First-principles data

[DFT-r2SCAN] Lu₆Mg₅Ge₅O₂₄ (space group I4̄2d, no. 122): atomic volume = 11.4 Å3/atom
[DFT-r2SCAN] CrMn₃ (space group P4/mmm, no. 123): atomic volume = 14.6 Å3/atom
[DFT-r2SCAN] La3RuAl3Sn2 (space group P-62m): atomic volume = 24.8 Å3/atom
[TM] BaAl₂Sn₂ (space group I4/mmm, no. 139): atomic volume = 26.5 Å3/atom
[DFT-r2SCAN] ordered CdSe₀.₅S₀.₅ (space group Pmc2₁, no. 26): atomic volume = 27.1 Å3/atom
[B3LYP] Pb₄(BO₃)₂(SO₄) (space group P2₁/c, no. 14): atomic volume = 15.8 Å3/atom; vs experiment: volume 14.55 Å³/atom (294 K, diffraction)
[DFT-r2SCAN] Ti₂Se (space group C2/m, no. 12): atomic volume = 18.3 Å3/atom; vs experiment: Ti2Se (Pnnm): volume 16.46 Å³/atom (diffraction)
[DFT-r2SCAN] Ba4Zn3Ge (space group Pmm2): atomic volume = 35.3 Å3/atom
[DFT-PBEsol] Ta₃W₆Ti₂Nb (space group Immm, no. 71): atomic volume = 16.2 Å3/atom
[SG4] ScTiN2 (space group R-3m): atomic volume = 10.1 Å3/atom
[DFT-HSE06] NbCu (space group P2/m): atomic volume = 14.9 Å3/atom
[DFT-r2SCAN] TiPbSi (space group C2/c, no. 15): atomic volume = 21.9 Å3/atom